CoNiPd2 (#187) was studied in HSE06, where its V/N equals 13.9 Å³ per atom.
Er3Ga5 (#62) was studied in r²SCAN, where its V/N equals 20.3 Å³ per atom.
Y4BeI5 (#12) was studied in r²SCAN+rVV10, where its V/N equals 32.4 Å³ per atom.
Within r²SCAN+rVV10, Sn3Se2Te (#164) is found to have a V/N of 28.4 Å³ per atom.
K2Np3O8(SeO3)2 (P-1) was studied in r²SCAN+U, where its V/N equals 17.0 Å³ per atom.
Cu2HgSnSe2S2 (Fmm2) was studied in r²SCAN, where its V/N equals 22.9 Å³ per atom.
Within HSE06, Ga2AlB3N2P4 (Cm) (-0.75% biaxial strain in the (001) plane) is found to have a V/N of 13.0 Å³ per atom.
Within r²SCAN+rVV10, GdNHBr (#186) is found to have a V/N of 17.5 Å³ per atom.
Measurements on MnC4H4O4·4H2O (P-1) find a volume of 8.60 Å³/atom (293 K, diffraction). Within r²SCAN+U+rVV10, MnC4H4O4·4H2O (#2) is found to have a V/N of 8.2 Å³ per atom.
Within rev-vdW-DF2, Ti2Ta2Se7Te (Pm) (-1% biaxial strain in the (001) plane) is found to have a V/N of 22.1 Å³ per atom.
Within r²SCAN, Ti6Pb2O (#164) is found to have a V/N of 16.6 Å³ per atom.
Rb6Pd3Br4Cl8 (#38) was studied in r²SCAN+rVV10, where its V/N equals 32.6 Å³ per atom.
Within r²SCAN, Ni6SnSb (#123) is found to have a V/N of 12.5 Å³ per atom.
In experiments on CaO (Fm-3m), the volume is 13.92 Å³/atom (298 K, diffraction). CaO was studied in r²SCAN+D4, where its V/N equals 13.7 Å³ per atom.
Within r²SCAN-L, Hf2AlN MAX phase is found to have a V/N of 15.6 Å³ per atom.
Ti3Ni4Ge4 (#71) (biaxially strained by +1% in the (001) plane) was studied in PBEsol, where its V/N equals 13.7 Å³ per atom.
Measurements on Si3N4 (P31c) find a volume of 10.49 Å³/atom (diffraction). α-Si3N4 was studied in r²SCAN, where its V/N equals 10.4 Å³ per atom.
K4PaPu3Te8 (#166) was studied in r²SCAN+rVV10, where its V/N equals 36.7 Å³ per atom.
Within r²SCAN+rVV10, NbTiSi (P-62m) is found to have a V/N of 15.7 Å³ per atom.
Zr4PdSn (#124) was studied in r²SCAN, where its V/N equals 21.7 Å³ per atom.
Within r²SCAN, Ba6InSi2 (#71) is found to have a V/N of 42.7 Å³ per atom.
Within SevenNet-l3i5 (machine-learned potential), V2AlC MAX phase (#194) (biaxially strained by +2.25% in the (10-10) plane) is found to have a V/N of 12.4 Å³ per atom.
Fe11O16 (#166) was studied in r²SCAN+U, where its V/N equals 10.9 Å³ per atom.
Within r²SCAN, BiMnPa2O8 (I-4) is found to have a V/N of 13.2 Å³ per atom.
Ga3NPSb (#156) (4 GPa) was studied in r²SCAN, where its V/N equals 18.9 Å³ per atom.
C16H18BrNO2 (#4) was studied in r²SCAN+rVV10, where its V/N equals 9.4 Å³ per atom.
SrSe2 (Pnma) was studied in r²SCAN, where its V/N equals 29.6 Å³ per atom.
Within PBEsol, Cu6BiAsS8 (#216) is found to have a V/N of 19.0 Å³ per atom.
Within r²SCAN, W3Sn (#223) is found to have a V/N of 16.7 Å³ per atom.
Within r²SCAN, In5N3P2 (#166) is found to have a V/N of 15.7 Å³ per atom.
TlCrPa2O8 (#65) was studied in r²SCAN, where its V/N equals 13.7 Å³ per atom.
Experiment gives Cd4As2I3 (Pa-3) a volume of 30.46 Å³/atom (diffraction). Within optB86b-vdW, Cd4As2I3 (#205) is found to have a V/N of 31.0 Å³ per atom.